First-principles data

With r2SCAN with HSE06 band edges, we obtain for Al incorporated on the Sn sublattice (AlSn) in rhombohedral barium hexafluorostannate (R-3) (remark: further charges may be stable) a PL band width W(300 K) for electron capture by the 0 state of 1.02 eV. Calculations on C incorporated on the N sublattice (CN) in rhombohedral SrCaNF (R3m) with r2SCAN with HSE06 band edges (remark: further charges may be stable) yield a zero-phonon line (ZPL) for hole capture at q = -1 of 2.01 eV, a lattice relaxation energy for hole capture by the -1 charge state of 0.90 eV, an average phonon energy for hole capture in charge state -1 of 29 meV, a lower-bound estimate of the Huang–Rhys parameter S for hole trapping in charge state -1 of 31.3, a classical barrier ΔE_b for non-radiative hole capture in the -1 charge state of 0.35 eV and an emission peak energy for radiative hole capture in charge state -1 of 1.12 eV. With HSE06, we obtain for Li4Sc3AlSe8 (R-3m) a calculated bandgap energy of 1.61 eV. Calculations on orthorhombic Pd-Cd-Au-Zn compound Pd2CdAuZn (Cmcm) with PBEsol yield a lowest Γ-point phonon frequency excluding acoustic modes (imaginary reported as negative) of 59.16 cm^-1. With PBEsol, we obtain for the (100) face of tetragonal Zr4NbN4 (zirconium niobium nitride) (I4/m) (d_slab = 14.1 Å) an average DOS within approximately ±0.2 eV of the Fermi level of 0.422 states/eV per atom. With r²SCAN, we obtain for orthorhombic Ba2Pd3P3 (barium palladium phosphide) (Immm) a stiffness matrix element C11 of 140 GPa, a stiffness matrix element C12 of 61.6 GPa, a stiffness matrix element C13 of 69.9 GPa, a stiffness matrix element C22 of 121 GPa, a stiffness matrix element C23 of 62.3 GPa and a stiffness matrix element C33 of 148 GPa. With r2SCAN shifted to the HSE06 gap, we obtain for trigonal CaBiPuO6 (calcium bismuth plutonium oxide) (P-31c) a calculated onset energy in excess of the band gap E_g of 0.01 eV, an absorption threshold for vertical transitions at α = 10 μm⁻¹ of 2.76 eV, a coefficient of direct absorption for 589 nm light of 0.00 per μm and an ideal PCE at 0.5 μm absorber thickness (direct transitions only) of 8.6 %. With r²SCAN, we obtain for monoclinic La4Cu3MoO12 (lanthanum copper molybdenum oxide) (P21/m) a stiffness matrix element C44 of 50.7 GPa, a stiffness matrix element C55 of 45.3 GPa, a stiffness matrix element C66 of 48.0 GPa, a stiffness matrix element C15 of -0.7 GPa, a stiffness matrix element C25 of 0.0 GPa and a stiffness matrix element C35 of -0.3 GPa. With r²SCAN, we obtain for the (011) face of orthorhombic RuSbAs (Pmn21) (outermost layer Sb, subsurface Sb and Ru, from the bulk band edges) a surface EA of 4.39 eV. Calculations on orthorhombic lutetium dioxycarbonate (Cmcm) with r²SCAN yield an EFG V_zz (Lu) of -6.86 ×10²¹ V/m², an electric field gradient asymmetry η at the lutetium nucleus of 0.69, a modulus of the lutetium nuclear quadrupole coupling e²Qq/h of 579 MHz, a highest nuclear quadrupole resonance frequency of lutetium of 118 MHz, an EFG V_zz (C) of 2.90 ×10²¹ V/m² and an electric field gradient asymmetry η at the carbon nucleus of 0.22. Calculations on CuIn2AsTe2 (I-4m2) with HSE06 + SOC yield an undoped electrical conductivity over relaxation time along the a axis at 300 K of 0.00016 ×10¹⁸ per Ω m s, an undoped electrical conductivity over relaxation time along the a axis at 600 K of 0.033 ×10¹⁸ per Ω m s, an undoped electrical conductivity over relaxation time along the a axis at 900 K of 0.24 ×10¹⁸ per Ω m s, a ratio of c-axis electrical conductivity to relaxation time at 600 K without doping of 0.034 ×10¹⁸ per Ω m s and a ratio of c-axis electrical conductivity to relaxation time at 900 K without doping of 0.24 ×10¹⁸ per Ω m s. Calculations on Cl on O's site in Ag5(PO4)Se (P4/nmm) (in the growth that favours it most) with r2SCAN with HSE06 band edges (remark: further charges may be stable) yield a defect formation energy of the 0 charge state for E_F at the valence band edge of 2.14 eV. Calculations on tetragonal Mn-Pt-Au compound MnPt2Au (P4/mmm) with r2SCAN + SOC yield an anisotropy constant K of 3.82 MJ/m³, a magnetocrystalline energy of 1.5 meV per magnetic atom, an anisotropy field of 11 T, a hardness parameter κ of 2.58, an upper limit of the energy product of 143 kJ/m³ and a spin-only saturation magnetization μ₀M_s of 0.85 T. Calculations on the (10-11) face of NiAs-type titanium(II) sulfide (outermost layer half a layer of Ti, subsurface S) with r²SCAN yield an E_surf of 1.30 J m-2. Calculations on V (Pm-3n) with PBEsol yield a S-wave velocity of the polycrystalline material of 2.348 km s⁻¹ and a Debye characteristic temperature from elastic data of 335.4 K. When V (bcc, Im-3m) is measured, the transverse speed of sound is 2780 m/s. When V (phase not stated) is measured, the Debye temperature is 380 K (low temperature limit). Calculations on tetragonal Ti2VPdN (titanium vanadium palladium nitride) (P4/mmm) with r²SCAN yield a stiffness matrix element C11 of 379 GPa, a stiffness matrix element C12 of 114 GPa, a stiffness matrix element C13 of 98.8 GPa, a stiffness matrix element C33 of 398 GPa, a stiffness matrix element C44 of 78.0 GPa and a stiffness matrix element C66 of 108 GPa. Calculations on NaCl-type magnesium selenide with PBEsol yield a bulk modulus B_0 of 65 GPa. In experiments on MgSe (Fm-3m), the bulk modulus is 62.8 GPa (powder, energy-dispersive X-ray diffraction under pressure). With r²SCAN, we obtain for monoclinic Pt3Ga2Ge (platinum gallium germanide) (P21/m) an unscreened Drude plasma frequency ħω_p of 4.60 eV, a lowest principal unscreened plasma frequency of 2.97 eV, a lowest bulk plasmon energy of 17.65 eV, a −ε_1/ε_2 at 633 nm of 0.04, a solar absorptance of an opaque sample of 42 % and a T_lum (film thickness 10 nm) of 23 %. Calculations on amorphous Ge11Si10Te79 with a learned potential yield a density ρ of 5.126 g cm⁻³, an atomic density (N) of 27.661 atoms/nm³ and a ⟨CN⟩ of 2.561. Calculations on TiNi2Ga5 (I4/mmm) with r²SCAN yield a shortest Ni–Ga bond length of 2.41 Å and a shortest Ti–Ga bond length of 2.75 Å. With r2SCAN+U, we obtain for rhombohedral InCrF6 (indium chromium fluoride) (R-3) a Curie point temperature of 2.9 K, a T_MF of 3.6 K, a Curie–Weiss θ of 3.6 K, a magnon energy bandwidth of 0.86 meV, a spin-wave stiffness of 2.8 meV Å² and an exchange stiffness of 0.03 pJ/m. Calculations on rhombohedral SrGa2SnO6 (strontium gallium tin oxide) (R-3) (T/K = 600) with r²SCAN yield a 50% thermal conductivity accumulation frequency at 100 nm grain size of 72 cm^-1 and a 90% thermal conductivity accumulation frequency at 100 nm grain size of 242 cm^-1. With r²SCAN, we obtain for glassy Si22.2Al18.2O35.8N23.9 (remark: a learned potential made the glass) a static relative permittivity ε_r of 7.955. Calculations on orthorhombic ZrTa3Ge2 (zirconium tantalum germanide) (Fmm2) with WC (remark: doubtful: it includes the strain energy of another functional's geometry) yield a ΔE_f of -0.43 eV per atom. Calculations on tetragonal Ga5RuO4 (gallium ruthenium oxide) (P4/mmm) with r²SCAN yield a calculated E_g^dir of 0.36 eV. With r2SCAN with HSE06 band edges, we obtain for an interstitial H atom (H(i)) in monoclinic strontium dialuminate (C2/c) a (-/+) defect level above the top of the valence band of 3.86 eV and a (-/+) defect level below the bottom of the conduction band of 1.69 eV. With r²SCAN, we obtain for trigonal YZr2N3 (yttrium zirconium nitride) (P-3m1) a mean Bader atomic volume of yttrium of 12.7 Å³, a mean Bader atomic volume of zirconium of 11.6 Å³ and a mean Bader atomic volume of nitrogen of 13.6 Å³. Calculations on the (10-10) surface of Cr2S3 (P-31c) (ending in Cr3S4 over Cr2S4, from the bulk band edges) with r²SCAN yield a surface EA of 5.36 eV. Calculations on orthorhombic Co-In-Ga compound Co2In2Ga (Immm) with r²SCAN yield a magnetization M of 0.45 μB per atom. With r2SCAN+rVV10, we obtain for glassy C:H (42 at.% H, mass density 1.477 g cm⁻³) (remark: a learned potential made the glass) a Young's modulus (Y) of 56.3 GPa, a CN_avg of 3.23, an average bond length of 1.432 Å, a formation energy per atom (E_form) of 0.110 eV per atom and a pressure of 0.94 GPa. With r²SCAN, we obtain for monoclinic Bi2MgS4 (bismuth magnesium sulfide) (C2/m) a stiffness matrix element C11 of 67.8 GPa, a stiffness matrix element C12 of 24.4 GPa, a stiffness matrix element C13 of 17.8 GPa, a stiffness matrix element C22 of 98.3 GPa, a stiffness matrix element C23 of 16.1 GPa and a stiffness matrix element C33 of 37.2 GPa. With r²SCAN, we obtain for monoclinic Fe-Ni compound Fe3Ni8 (C2/m) a bulk modulus B_0 of 208 GPa.